monoclinic La2IrSn2 (C2/m, No. 12) / r2SCAN / CIE L* 73 / a* value -1 / b* (CIELAB color) 0.00 / CIELAB chroma 1
triclinic U3O8(OH)2 (P-1, No. 2) / r2SCAN / √⟨u_a²⟩ of H at 298 K 0.154 Å / rms displacement of H along the b axis at 298 K 0.276 Å / u_rms,∥c(H, 298 K) 0.171 Å
tetragonal Ni12SnSb3 (P4/mmm, No. 123) / r2SCAN / N(EF) including spin-orbit coupling 0.76 per eV per atom
MnPdTe6 (R-3) / r²SCAN+rVV10 / N(EF) 0.46 per eV per atom
rhombohedral Ag4SnP10 (R3m, No. 160), temp. 300 K / r2SCAN (remark: metallic, and in good metals electrons carry most of the heat; the lattice part leaves out scattering by electrons, so may be too high) / single-grain lattice thermal conductivity κl (a axis, 100 nm grain) 1.4 W m⁻¹ K⁻¹ / b-axis κph within one 100 nm crystallite 1.4 W m⁻¹ K⁻¹ / c-axis lattice thermal conductivity of a single 100 nm grain 1.6 W m⁻¹ K⁻¹
tetragonal Ag6SiO4(SeO4) (I41/amd, No. 141) / r2SCAN / modulus of rigidity 24.4 GPa / Young's modulus (Y) 66.7 GPa / Poisson's ratio σ 0.37 / mass per unit volume 6.55 g/cm^3 / bulk modulus (K) 82.5 GPa / universal anisotropy index A^U 0.29
tetragonal Pt3AuZn2 (P4/mmm, No. 123) / r2SCAN / Pt 5d partial density of states at the Fermi level per eV per Pt atom 0.28 / Au 5d partial density of states at the Fermi level per eV per Au atom 0.17 / Zn 3d partial density of states at the Fermi level per eV per Zn atom 0.010
monoclinic Ba2SrMoO6 (C2/m, No. 12), conduction electrons / HSE06 with spin–orbit coupling / thermopower S with 1e+18 carriers/cm³ at 300 K -552 μV K⁻¹ / thermopower S with 1e+19 carriers/cm³ at 300 K -357 μV K⁻¹ / thermopower S with 1e+20 carriers/cm³ at 300 K -187 μV K⁻¹ / thermopower S with 1e+21 carriers/cm³ at 300 K -65 μV K⁻¹
MgAuInSe2 (P-3) / r²SCAN+rVV10 / volume 23.0 Å³ per atom
orthorhombic Ba3CrN4 (Pbca, No. 61) / r2SCAN / average Bader volume of Ba 26.1 Å3 / average Bader volume of Cr 7.7 Å3 / average Bader volume of N 18.2 Å3
orthorhombic CaAc2H8 (Immm, No. 71) / r2SCAN / splitting of the top two valence bands 0.78 eV
diopside (CaMgSi2O6) (C2/c, No. 15) / r2SCAN / bulk modulus K 116 GPa; vs measured: bulk modulus = 113 GPa (clinopyroxene, elasticity measurement)
triclinic C16H12AgClN2O4S (P-1, No. 2) / r²SCAN+rVV10 / splitting of the top two valence bands 0.01 eV
rhombohedral Li4CaP2 (R-3m, No. 166) / r2SCAN / me* in the ab plane 0.60 mₑ / electron effective mass along the c axis 0.33 mₑ
cubic Ti3V3N (Fd-3m, No. 227) / r2SCAN / CIE L* 82 / a* value 1 / b* (CIELAB color) 2 / CIELAB chroma 2
trigonal PoS2 (P-3m1, No. 164) / HSE06+D3 / formation energy from the elements -0.02 eV/atom